DFT results

TaVWRu (P4mm, No. 99) by r²SCAN => a 3.112 Å, length of lattice vector c 6.251 Å, density ρ 14.18 g/cm3, average nearest-neighbor distance ⟨dNN⟩ 2.667 Å, shortest W–neighbor distance in the first coordination shell 2.634 Å, distance from W to its farthest first-shell neighbor 3.252 Å
Tl2TeBr6 (P4/mnc, No. 128) by r2SCANh => a 7.416 Å, length of lattice vector c 11.096 Å; vs experimental value: a = 7.468 Å (X-ray powder diffraction)
OsO2 (P42/mnm) by LDA => a 4.419 Å, length of lattice vector c 3.164 Å; vs experimental value: a = 4.51, c = 3.19 Å (tetragonal)
CaB2GeO6 (R-3, No. 148), indium on the germanium site (InGe), 1 of 4 replaced by r²SCAN => a 4.755 Å, length of lattice vector c 15.91 Å, mean dopant-site bond length (CN = 6) 2.116 Å, change in average atomic volume 3.829 %
ZnSe (R3m, No. 160), under biaxial strain of +1.5% in the (0001) plane by HSE06 => a 4.088 Å, length of lattice vector c 39.19 Å, density ρ 5.071 g/cm3, average nearest-neighbor distance ⟨dNN⟩ 2.474 Å, shortest Zn–neighbor distance in the first coordination shell 2.472 Å, distance from Zn to its farthest first-shell neighbor 2.490 Å; vs experimental value: unstrained ZnSe (phase not stated): density 5.28 g/cm³ (4 K)
Mo3Te4 (R-3, No. 148), hafnium on the molybdenum site (HfMo), 1 of 12 replaced by r²SCAN => a 10.62 Å, length of lattice vector c 11.92 Å, mean dopant-site bond length (CN = 9) 2.996 Å, change in average atomic volume 2.275 %
Ti5TaSb2 (P-4m2, No. 115) by PBEsol => a 5.147 Å, length of lattice vector c 5.204 Å, density ρ 7.994 g/cm3, average nearest-neighbor distance ⟨dNN⟩ 2.641 Å
Pb3Sn2CdTe6 (C2/m, No. 12), under 1 GPa by HSE06 => a 19.56 Å, lattice parameter b 4.486 Å, length of lattice vector c 8.975 Å, density ρ 7.542 g/cm3, average nearest-neighbor distance ⟨dNN⟩ 3.121 Å, shortest Cd–neighbor distance in the first coordination shell 3.049 Å
YCuSnSe2S (Cc, No. 9), under biaxial strain of +2.4% in the (100) plane by r²SCAN => a 4.056 Å, lattice parameter b 13.51 Å, length of lattice vector c 10.89 Å, density ρ 5.136 g/cm3, average nearest-neighbor distance ⟨dNN⟩ 2.496 Å, shortest Cu–neighbor distance in the first coordination shell 2.318 Å
Ba6PdN (C2/m, No. 12), lead on the palladium site (PbPd), 25% Pb-doped by r²SCAN => a 7.902 Å, lattice parameter b 13.39 Å, length of lattice vector c 7.467 Å, mean dopant-site bond length (CN = 6) 3.479 Å, change in average atomic volume 0.544 %
Pb4Sn4Se3Te5 (Cm) by r²SCAN => a 15.45 Å, lattice parameter b 8.921 Å, length of lattice vector c 7.854 Å, lattice angle β of the conventional cell 109.4 °
zabuyelite (Li2CO3) by PBE0 => a 8.288 Å, lattice parameter b 4.962 Å, length of lattice vector c 6.250 Å, angle between the a and c axes 114.15 °; vs experimental value: a = 8.361, b = 4.977, c = 6.196 Å (298 K, neutron powder diffraction, on the paper's own axes)
TiNb2Si2 (P4/mbm, No. 127) by r²SCAN => a 6.667 Å, length of lattice vector c 3.494 Å, density ρ 6.199 g/cm3, average nearest-neighbor distance ⟨dNN⟩ 2.514 Å, minimum nearest-neighbour distance 2.398 Å
ordered In0.25Al0.75Sb0.25As0.75 (P3m1, No. 156), under biaxial strain of +1% in the (0001) plane by HSE06 => a 4.206 Å, length of lattice vector c 13.65 Å, density ρ 4.307 g/cm3, average nearest-neighbor distance ⟨dNN⟩ 2.505 Å, shortest In–neighbor distance in the first coordination shell 2.608 Å, distance from In to its farthest first-shell neighbor 2.817 Å
Zn4SSeTe2 (R3m), Hg substituting for Zn (next to 3 S and 1 Te), 1 in 16 by r²SCAN => a 4.149 Å, length of lattice vector c 40.49 Å, mean dopant-site bond length (CN = 4) 2.675 Å, change in average atomic volume 1.504 %
CsCdInTe3 (C2/c) by BEEF-vdW => a 12.933 Å, lattice parameter b 12.933 Å, length of lattice vector c 25.239 Å, angle between the a and c axes 97.36 °